Computed values

LaRhNiZn (space group R3m, #160) was studied in DFT-HSE06, where its calculated band gap equals 0.00 eV.

Within DFT-r2SCAN, SrLa₂SnC (space group P4/mmm, #123) is found to have a field gradient Vzz (Sr) of -16.3 ×10²¹ V/m², a field gradient's asymmetry (Sr) of 0.00, a quadrupole coupling size (Sr) of 120 MHz, a highest NQR line (Sr) of 20.0 MHz, a field gradient Vzz (La) of -35.2 ×10²¹ V/m² and a field gradient's asymmetry (La) of 0.10.

P4/nmm LaSF(001) on top of Pm-3m SrTiO₃(100) was studied in r2SCAN+rVV10 with HSE06 band edges, where its valence offset (film less substrate) equals -0.360 eV and its conduction offset (film less substrate) equals -1.34 eV.

SrPb₄S₅ (space group Immm, #71) was studied in r2SCAN+rVV10, where its energy above hull equals 5 meV/atom, its cohesive energy equals 4.01 eV/atom, its density equals 6.76 g/cm³ and its formation energy with spin-orbit coupling equals -0.935 eV/atom.

Within DFT-r2SCAN, the (10-11) surface of Fe3Al13 (space group R3c) (ending in 2 Al over Al) is found to have a work function of 4.36 eV.

silver lanthanum double tungstate (LaAgW₂O₈) (space group I-4, #82) was studied in DFT-HSE06, where its highest zone-centre vibration of the computed cell equals 952.2 cm⁻¹.

Indium-site sodium (NaIn) in In₆MoO₁₂ (space group R-3, #148) was studied in the study of a defect (r2SCAN, against HSE06's band edges), where its defect's formation energy in mid-gap, under the growth that favours it equals 2.59 eV.

HfNbMn (space group Imma) was studied in DFT-r2SCAN, where its log moment slope with log volume equals 1.75 and its hydrostatic bulk modulus equals 121 GPa.

Eu₃WO₆(BO₃) (space group P6₃, #173) was studied in DFT-r2SCAN, where its electrons per atom (filled shells, B 2p) equals 1.0, its band centre from the valence band top (filled shells, B 2p) equals -4.35 eV, its electrons per atom (filled shells, O 2p) equals 4.8 and its band centre from the valence band top (filled shells, O 2p) equals -2.58 eV.

VRuB2 (space group Pmc21) was studied in DFT-r2SCAN, where its plasma frequency equals 3.03 eV, its rms Fermi velocity equals 2.27 ×10⁵ m/s, its resistivity times mean free path equals 13.5 ×10⁻¹⁶ Ω m², its lowest plasma frequency equals 2.57 eV, its highest plasma frequency equals 3.37 eV and its resistivity times mean free path along best axis equals 10.4 ×10⁻¹⁶ Ω m².

Ba₂Cu₃MgF₁₄ (space group P-1, #2) was studied in DFT-r2SCAN, where its gap slope with pressure equals -11.7 meV/GPa, its calculated gap slope with log volume equals 0.78 eV, its calculated least direct gap slope with log volume equals 0.78 eV, its log moment slope with log volume equals 0.02 and its hydrostatic bulk modulus equals 66.4 GPa.

Within r2SCAN+rVV10, TlSrGeCl₅ (space group C2/c, #15) is found to have a field gradient Vzz (Tl) of 7.85 ×10²¹ V/m², a field gradient's asymmetry (Tl) of 0.68, a field gradient Vzz (Sr) of 6.04 ×10²¹ V/m², a field gradient's asymmetry (Sr) of 0.78, a quadrupole coupling size (Sr) of 44.5 MHz and a highest NQR line (Sr) of 7.05 MHz.

NbPd₄Au (space group C2/m, #12) was studied in DFT-r2SCAN, where its states at the Fermi level equals 0.77 per eV per atom.

Within DFT-r2SCAN, RaNb₂O₆ (space group Fd-3m, #227) is found to have a mean surface energy of the equilibrium shape of 0.66 J/m², a share of the equilibrium shape on its main form of face of 67 %, a flatness of the equilibrium shape of 1, an elongation of the equilibrium shape of 1, a sphericity of the equilibrium shape of 0.96 and a formation energy of a 5 nm particle of -2.918 eV per atom.

Within PBEsol+DMFT, a (0001) slab of cobalt sesquiselenide (Co₂Se₃) (thickness ~10 Å, Mn replacing the outermost Co atoms) is found to have a largest lasting moment of a d shell in the paramagnet of 3.075 μB and a largest instantaneous moment of a d shell of 3.334 μB.

Pd2B (space group Pnnm) was studied in DFT-r2SCAN, where its percent change of axes for 1 percent of volume (a) equals 0.41, its percent change of axes for 1 percent of volume (b) equals 0.22 and its percent change of axes for 1 percent of volume (c) equals 0.37.

NpZr2F11 (space group Ibam) was studied in r2SCAN+U, where its mean Bader basin volume (Np) equals 18.1 Å³, its mean Bader basin volume (Zr) equals 9.7 Å³ and its mean Bader basin volume (F) equals 15.0 Å³.

Within r2SCAN+rVV10, AsTe₃ (space group R-3m, #166) is found to have a formation energy of 0.10 eV per atom.

Sb₄Se₃SI₄ (space group Pm, #6) was studied in r2SCAN+rVV10, where its field gradient Vzz (S) equals -7.61 ×10²¹ V/m², its field gradient's asymmetry (S) equals 0.82, its quadrupole coupling size (S) equals 12.8 MHz and its highest NQR line (S) equals 7.06 MHz.

Within r2SCAN with HSE06 band edges, SiGe(100) with a Nb₅Si₃ overlayer is found to have an electron barrier of 0.468 eV and a hole barrier of 0.566 eV.

Rh₂ZrTe₃ (space group P2₁/m, #11) was studied in r2SCAN+rVV10, where its volume equals 24.6 Å³ per atom.

BaSr₃Li₃AgAs₄ (space group Cm, #8) was studied in DFT-PBEsol, where its hole mass (harmonic mean over directions) equals 0.243 m_e, its shear modulus (Hill average) equals 33.78 GPa, its Young's modulus (Hill average) equals 81.02 GPa, its highest zone-centre vibration of the computed cell equals 413.6 cm⁻¹, its energy of mixing from Ba4Li3AgAs4 and Sr4Li3AgAs4 in the Imm2 structure equals 3.676 meV/atom and its Poisson's ratio (Hill average) equals 0.199.

Ba₃ZnTiWO₉ (space group P6₃mc, #186) was studied in DFT-r2SCAN, where its isochoric specific heat at 298 K equals 0.354 J/(g K).

Within linear response in PBEsol, rock-salt ScS (space group Fm-3m) is found to have an electron-phonon coupling λ of 0.72. In the lab, ScS (Fm-3m) shows an electron–phonon coupling constant of 0.61 (rocksalt, ceramic, by McMillan's formula, specific heat with McMillan formula).

Potassium-site barium (BaK) in potassium monouranate (K₂UO₄) (space group I4/mmm, #139) (growth conditions giving the lowest defect formation energy) was studied in r2SCAN with HSE06 band edges (remark: further charges may be stable), where its formation energy with Fermi level in mid gap equals -0.67 eV.

C₁₄H₁₄N₂S₃ (space group P-1, #2) was studied in r2SCAN+rVV10, where its density equals 1.48 g/cm³.

AgSnGaF₆ (space group P312, #149) (pressurized to 20 GPa) was studied in HSE06+BSE, where its binding energy of the lowest direct exciton equals 0.710 eV and its energy of the lowest bright exciton equals 2.329 eV.

InMn₂GaO₆ (space group R3, #146) was studied in r2SCAN+rVV10, where its calculated widest gap near the Fermi level equals 0.806 eV and its calculated gap between filled and empty levels equals 0.472 eV.

BaTiGe₂O₇ (space group C2, #5) was studied in DFT-r2SCAN, where its electron mass (at 6° from [101]) equals 3.9 m_e, its electron mass (at 17° from [10−1]) equals 13 m_e and its electron mass (along b) equals 32 m_e.

Within DFT-r2SCAN, Sc₆SnSi₂Se₃ (space group C2/m, #12) is found to have a permittivity at 633 nm (ε1) of 3.7 and a permittivity at 633 nm (ε2) of 13.

AlNbO4 (space group P2/c) (at 600 K) was studied in DFT-r2SCAN, where its lattice thermal conductivity within one 100 nm grain (a) equals 4.6 W/(m K), its lattice thermal conductivity within one 100 nm grain (b) equals 3.0 W/(m K) and its lattice thermal conductivity within one 100 nm grain (c) equals 5.2 W/(m K).

Within DFT-r2SCAN, the (011) surface of Ba3Al2Ge2 (space group Immm) (ending in half a plane of Ba over Ba and Ge) is found to have a surface energy of 0.77 J/m².